First-principles data

| Formula | Symmetry | Case | experiment | Method | Remark | Result |
|---|---|---|---|---|---|---|
| HfZrSnSe6 | P312 | -0.5% biaxial strain in the (0001) plane | - | r2SCAN+D3(BJ) | - | strain perpendicular to the (0001) plane 0.276 % |
| Ca3Si9B36C | R3m | - | - | r²SCAN | - | √⟨u²⟩ per Cartesian component for Ca at 0 K 0.047 Å; √⟨u²⟩ per Cartesian component for Si at 0 K 0.043 Å; √⟨u²⟩ per Cartesian component for B at 0 K 0.051 Å; √⟨u²⟩ per Cartesian component for C at 0 K 0.046 Å |
| IrCo3 | Imm2 | biaxially strained by +1.6% in the (001) plane | - | GGA-PBEsol | - | average volume per atom 11.7 Å³ per atom |
| CmTe2O5Br | I4/mmm | - | - | r2SCAN+rVV10 | - | absolute local spin moment on curium including SOC 6.44 μ_B |
| Cu2CdGeTe2Se2 | C2 | interstitial H, in the growth that favours it most | - | r2SCAN+rVV10 with HSE06 band edges | further charges may be stable | formation energy for E_F in the middle of the band gap 1.67 eV |
| Fr2Cu2Cl5 | Imma | - | - | r2SCAN+rVV10 | - | average volume per atom 28.4 Å³ per atom |
| Ba2MgB2O6 | C2/m | - | Ba2MgB2O6 (R-3m): volume = 12.38 Å³/atom (diffraction) | r2SCAN+D3(BJ)-ATM | - | average volume per atom 12.3 Å³ per atom |
| La5NiAg4 | P4/mmm | - | - | r²SCAN | - | interband contribution to ε_2 at 0.5 eV 54; interband contribution to ε_2 at 0.75 eV 26; interband contribution to ε_2 at 1 eV 18; interband contribution to ε_2 at 1.25 eV 16; interband contribution to ε_2 at 1.5 eV 15; interband contribution to ε_2 at 2 eV 14 |
| largely disordered ZnZr/alumina interface, with 4.5 O/nm² at the interface | - | - | - | r²SCAN | a learned potential made the glass | work function of the separated electrode 4.032 eV |
| ZrPdSi | Pnma | - | - | r²SCAN | - | shear modulus μ 98 GPa; Young modulus 246 GPa |
| Na2TlCeSe4 | P2/m | - | - | r2SCAN+rVV10 | - | Tl 6s contribution to N(E_F) in states per eV per Tl atom 0.32; Tl 6p contribution to N(E_F) in states per eV per Tl atom 0.011; Ce 5d contribution to N(E_F) in states per eV per Ce atom 0.10; Ce 4f contribution to N(E_F) in states per eV per Ce atom 4.79; Se 4p contribution to N(E_F) in states per eV per Se atom 0.11 |
| Ag9Al2Sn | P4/mmm | - | - | r²SCAN | - | Ag 4d contribution to N(E_F) in states per eV per Ag atom 0.054; Al 3p contribution to N(E_F) in states per eV per Al atom 0.57; Sn 5s contribution to N(E_F) in states per eV per Sn atom 0.12; Sn 5p contribution to N(E_F) in states per eV per Sn atom 0.59 |
| Mo2N3 | Cm | (010) surface, 8.5 Å film | - | r²SCAN | - | nearest-neighbor distance averaged over all atoms 1.983 Å; film thickness (nucleus to nucleus) 7.144 Å; minimum nearest-neighbour distance 1.880 Å |
| LaYBi2 | R-3m | - | - | MACE-MPA-0 (machine-learned potential) | - | VRH shear modulus G 29.02 GPa; polycrystalline Young's modulus (Hill) 72.71 GPa; elastic stiffness coefficient c11 85.29 GPa; elastic stiffness coefficient c12 26.32 GPa; elastic stiffness coefficient c13 35.53 GPa; elastic stiffness coefficient c33 76.05 GPa |
| ZrCoRuSn | F-43m | Mössbauer hyperfine parameters of 99Ru | - | r²SCAN | - | Ru isomer shift relative to Ru metal -0.38 mm/s; Ru Mössbauer quadrupole coupling constant e²qQ -0.02 mm/s; principal EFG component V_zz at the Ru site -0.26 ×10²¹ V/m²; EFG asymmetry (Ru) 0.00 |
| K2PbBr4 | C2/m | - | - | r2SCANh | - | computed bandgap energy 3.88 eV |
| Y2PtGe3 | Fmmm | - | - | r²SCAN | - | reflectivity for light of wavelength 450 nm 48 %; reflectivity for light of wavelength 550 nm 51 %; reflectivity for light of wavelength 633 nm 52 %; reflectivity for light of wavelength 650 nm 51 % |
| AgGa2As | Pmm2 | - | - | r2SCAN+rVV10 | - | magnetic moment per atom 0.00 μ_B/atom |
| Tl3InBr6 | P4_2/m | - | - | r2SCAN+rVV10 | - | formation energy relative to the convex hull 0.0 meV atom⁻¹; atomization energy per atom 2.86 eV/atom; D_calc 6.42 g/cm^3; ΔE_f with SOC -0.940 eV/atom |
| barium tetragermanate | P321 | - | refractive index = 1.797 (at 589 nm, in the basal plane, polarizing microscope) | r²SCAN | - | clamped-ion dielectric permittivity ε(∞) 3.24; ionic permittivity 7.28; RI 1.80; double refraction 0.021; below-gap reflectance 0.082; electronic polarizability 19.0 Å³ per formula unit |
| CaCu4P2 | P4_2/mnm | - | - | r²SCAN | - | density of states at the Fermi energy 0.17 per eV per atom |
| Fr2SeS2 | Cmc2_1 | - | - | GGA-PBEsol | - | polycrystalline P-wave velocity 2.038 km/s; transverse elastic wave velocity in the polycrystal 1.158 km/s; elastic Debye temperature θ_D 117.2 K |
| Rb2Ce2TiS6 | C2/m | - | - | r2SCAN+rVV10 | - | magnetic moment per atom 0.18 μ_B/atom |
| Ta2Rh3Ir3 | Pmmm | - | - | r²SCAN | - | shear modulus μ 196 GPa; Young modulus 488 GPa; Poisson ratio 0.24; D_calc 17.7 g/cm^3; B 318 GPa; universal anisotropy index (5G_V/G_R + K_V/K_R − 6) 0.28 |
| SrPoO3·H2O | P2_1/c | - | - | r2SCAN+rVV10 | - | principal EFG component V_zz at the Sr site 4.53 ×10²¹ V/m²; EFG asymmetry (Sr) 0.80; abs(C_Q) for Sr 33.4 MHz; frequency of the uppermost Sr NQR line 5.27 MHz; principal EFG component V_zz at the Po site -75.6 ×10²¹ V/m²; EFG asymmetry (Po) 0.14 |
| Zr2PtSb4 | P-4m2 | - | - | r2SCAN+rVV10 | - | average volume per atom 23.2 Å³ per atom |
| BaCaAu4Sn2 | R-3m | - | - | r²SCAN | - | E_form -0.58 eV/atom |
| C12H14CaN8 | P2_1/c | - | - | r2SCAN+rVV10 | - | K/G 2.57; compressional wave velocity 4.18 km/s; shear wave velocity 2.12 km/s; average elastic wave velocity v_m 2.37 km/s; θ_D 327 K; minimum phonon thermal conductivity 1.0 W/mK |
| C49-titanium disilicide | - | +1.5% strain applied along the [001] axis | TiSi2 (Cmcm): a = 3.55, b = 13.49, c = 3.55 Å (film, X-ray diffraction, on the paper's own axes); unstrained TiSi2 (C49, Cmcm): density = 3.85 g/cm³ (X-ray) | r²SCAN | - | unit-cell parameter a 3.511 Å; unit cell dimension b 13.48 Å; unit-cell edge length c 3.618 Å; D_calc 4.035 g/cm^3; nearest-neighbor distance averaged over all atoms 2.502 Å; shortest Si–X distance (X in the first shell) 2.391 Å |
| nickel(111) on a Sr-terminated strontium stannate (010) substrate | - | - | - | r2SCAN+rVV10 with HSE06 band edges | - | electron Schottky barrier 0.500 eV |
| NbV2MoTe8 | Pmm2 | - | - | r2SCAN+rVV10 | - | DOS at the Fermi level (SOC included) 0.30 per eV per atom |
| lanthanum dicyanamide | Cmcm | - | - | r²SCAN | - | density-of-states mass of conduction electrons 2.1 m_e; effective density of states in the conduction band at 300 K 7.6e+19 cm⁻³; gap to the next-higher conduction band 0.05 eV; hole effective mass m_h* 11 m_e; m*_DOS,h 12 m_e; hole effective density of states (Nv) at 300 K 1.1e+21 cm⁻³ |